{"compound": "monoclinic WMo2S2Se4", "space_group": "Cm, no. 8", "method": "r²SCAN+D3(BJ)", "remark": "without LO-TO splitting", "highest-frequency Γ mode without LO–TO splitting [cm-1]": 414}
{"compound": "tetragonal Sr2Rh4ZnAs3", "space_group": "P-4m2, no. 115", "method": "r2SCAN meta-GGA", "magnitude of the Zn quadrupole coupling constant [MHz]": 4.39, "highest Zn NQR frequency [MHz]": 1.32}
{"compound": "rhombohedral Mn3Fe(PO4)6", "space_group": "R3, no. 146", "method": "r²SCAN+U", "volume scaling exponent of the magnetic moment": 0.88, "bulk modulus −V(∂P/∂V) [GPa]": 62.2}
{"compound": "MnWO4", "space_group": "P2/c", "method": "r²SCAN+U", "remark": "One compound that might be among its lowest competing phases, W25O73 (from the Materials Project, space group P2/c, with 196 atoms in its primitive cell), went uncalculated, so the energy above the hull may be too low", "E_above_hull [meV/atom]": 0.0}
{"compound": "Cu(110) [Fm-3m] on a Na2PtO2(001) [Immm] substrate", "method": "r²SCAN+rVV10", "shortest distance across the interface [angstrom]": 2.08, "interface dipole Δ [eV]": 2.54}
{"compound": "Td-WTe2/ML GaSe", "method": "r²SCAN+rVV10", "ideal work of separation (unrelaxed) [J m-2]": 0.228, "equilibrium interlayer distance deq [angstrom]": 3.55, "work function Φ of the contact [eV]": 4.43, "vacuum level with the sheet relative to that without it [eV]": 0.0120}
{"compound": "Ag2HgSnSeS3", "space_group": "Cm", "method": "r²SCAN+rVV10", "vibrational free energy at 50 K [meV/atom]": 25, "vibrational free energy at 100 K [meV/atom]": 17, "vibrational free energy at 200 K [meV/atom]": -11, "vibrational free energy at 298 K [meV/atom]": -50, "vibrational free energy at 600 K [meV/atom]": -213, "vibrational free energy at 1000 K [meV/atom]": -489}
{"compound": "orthorhombic MgSnPAs", "space_group": "I212121, no. 24", "method": "DFT (PBEsol)", "polycrystalline transverse sound velocity [km/s]": 2.438, "θD from elastic constants [K]": 273.8}
{"compound": "spinel Y2MgS4", "method": "r2SCAN meta-GGA", "mean energy of the longitudinal polar phonons [meV]": 42}
{"compound": "rhombohedral LiIn2S3Br", "space_group": "R-3m, no. 166", "method": "r²SCAN with spin–orbit coupling", "valence-band spin splitting [meV]": 0.00, "linear spin-splitting coefficient for holes [eV Å]": 0.00, "conduction band spin-splitting energy [meV]": 0.00, "conduction-band spin-splitting coefficient α [eV Å]": 0.00}
{"compound": "P-3m1 HfTe2(0001) on P63/mmc WSe2(0001)", "method": "r²SCAN+rVV10", "shortest distance across the interface [angstrom]": 3.71, "interface dipole Δ [eV]": 0.05}
{"compound": "CsAlVO(PO4)2·H2O", "space_group": "P21/c", "method": "r²SCAN+U", "E_above_hull [meV/atom]": 0.0, "crystal density [g/cm^3]": 3.26}